B₂₈.₇Ca₁₄.₁O₅₇.₂ glass by r2SCAN+rVV10 (remark: a learned potential made the glass) => vibrational entropy at 300 K 1.73 k_B per atom, zero-point energy 110 meV/atom
D019 trititanium aluminide (Ti3Al) by PBEsol+DMFT => electronic heat capacity coefficient γ 7.760 mJ/(mol K²)
Pd₃Ta (#59) by PBEsol+DMFT => electronic heat capacity coefficient γ 4.452 mJ/(mol K²)
ZnAgPtLa₂ (#11) by DFT-r2SCAN => energy above hull 60 meV/atom, cohesive energy 4.24 eV/atom, states at Fermi level 0.75 per eV per atom, unenhanced Sommerfeld coefficient 8.85 mJ/(mol K²), density 8.61 g/cm³, formation energy with spin-orbit coupling -0.653 eV/atom
VWMoRu (F-43m), (110) surface, 4.3 Å film by PBEsol+DMFT => electronic heat capacity coefficient γ 10.800 mJ/(mol K²)
MoPO₄ (#63) by r2SCAN+U => isochoric heat capacity (50 K) 10.2 J/(mol K), isochoric heat capacity (100 K) 34.8 J/(mol K), isochoric heat capacity (200 K) 73.2 J/(mol K), isochoric heat capacity (298 K) 96.6 J/(mol K), isochoric heat capacity (600 K) 129.0 J/(mol K), isochoric heat capacity (1000 K) 141.0 J/(mol K)
ferrous carbonate (FeCO3) (#15) by r2SCAN+U => isochoric heat capacity (50 K) 10.0 J/(mol K), isochoric heat capacity (100 K) 34.0 J/(mol K), isochoric heat capacity (200 K) 62.5 J/(mol K), isochoric heat capacity (298 K) 78.0 J/(mol K), isochoric heat capacity (600 K) 103.0 J/(mol K), isochoric heat capacity (1000 K) 115.0 J/(mol K) [measured: FeCO3 (R-3c): heat capacity = 82.08 J/(mol K) (298.15 K)]
PtBaSb (#109) by r2SCAN+rVV10 => energy above hull 0.0 meV/atom, cohesive energy 4.79 eV/atom, states at Fermi level 0.49 per eV per atom, unenhanced Sommerfeld coefficient 3.48 mJ/(mol K²), density 8.77 g/cm³, formation energy with spin-orbit coupling -1.043 eV/atom [measured: PtBaSb (P-6m2): Sommerfeld coefficient = 6.87 mJ/(mol K²) (by heat capacity, on single crystals)]
BaMg₂P₂O₈ (#148) by DFT-r2SCAN => vibrational entropy (50 K) 14 J/(mol K), vibrational entropy (100 K) 51 J/(mol K), vibrational entropy (200 K) 134 J/(mol K), vibrational entropy (298 K) 209 J/(mol K), vibrational entropy (600 K) 386 J/(mol K), vibrational entropy (1000 K) 537 J/(mol K)
CaFePC (P4/nmm) by PBEsol+DMFT => electronic heat capacity coefficient γ 27.808 mJ/(mol K²)
NbHf₂Si₂Ge (#65) by PBEsol+DMFT => electronic heat capacity coefficient γ 6.822 mJ/(mol K²)
TiPd12In3 (P4/mmm) by DFT-r2SCAN => energy above hull 16 meV/atom, cohesive energy 4.35 eV/atom, states at Fermi level 0.60 per eV per atom, unenhanced Sommerfeld coefficient 22.7 mJ/(mol K²), density 11.05 g/cm³
Mn₂ScSi₂ (#139) by DFT-r2SCAN => energy above hull 0.0 meV/atom, cohesive energy 4.54 eV/atom, states at Fermi level 0.39 per eV per atom, unenhanced Sommerfeld coefficient 4.60 mJ/(mol K²), density 4.78 g/cm³
MnTi₆P₂ (#189) by PBEsol+DMFT => electronic heat capacity coefficient γ 41.058 mJ/(mol K²)
TiIn₃Sc₃Se₈ (#166) by r2SCAN+rVV10 => energy above hull 50 meV/atom, cohesive energy 4.48 eV/atom, states at Fermi level 0.11 per eV per atom, unenhanced Sommerfeld coefficient 3.8 mJ/(mol K²), density 5.07 g/cm³
neodymium aluminate perovskite (NdAlO3) (#167) by r2SCAN, quasi-harmonic to first order, at constant pressure, with the electrons' part, if any => heat capacity at constant pressure at 300 K by r2SCAN 93.0 J/(mol K)